Computed values

DFT (PBE) run on zinc-blende ZnTe, -0.5% biaxial strain in the (110) plane finished: m_e* = 0.09 m₀; vs experiment: unstrained ZnTe (F-43m): electron mass 0.13 m_e
GFN1-xTB (tight binding) run on B3 AlP finished: V/N = 21.5 Å³ per atom
HSE06+D3 run on MoO3 (P2_1) finished: V/N = 13.6 Å³ per atom; vs experiment: MoO3 (Pnma): volume 12.69 Å³/atom (diffraction)
DFT-LDA run on RuIr (P4/mmm) finished: V/N = 13.4 Å³ per atom
r2SCAN+rVV10 run on ZrBe5 (P6/mmm) finished: V/N = 10.4 Å³ per atom
HSE06@PBE run on famatinite-type InGa3P4 (I-42m) finished: calculated lowest direct bandgap = 2.201 eV
TPSS run on Mg2AgAu (P4/mmm) (remark: doubtful: the cell and its end members may not have kept one structure) finished: MgAg–MgAu mixing energy (Pm-3m endmembers as reference) = -5.359 meV per atom
PBE+D3(BJ) run on zinc-blende AlAs (F-43m), +3% uniaxial strain along [001] finished: lowest zone-center optical phonon frequency (negative if imaginary) = 352.9 cm⁻¹, relative permittivity ε_r (electronic contribution, averaged over directions) = 9.427; vs experiment: unstrained AlAs (zincblende, F-43m): electronic permittivity 8.16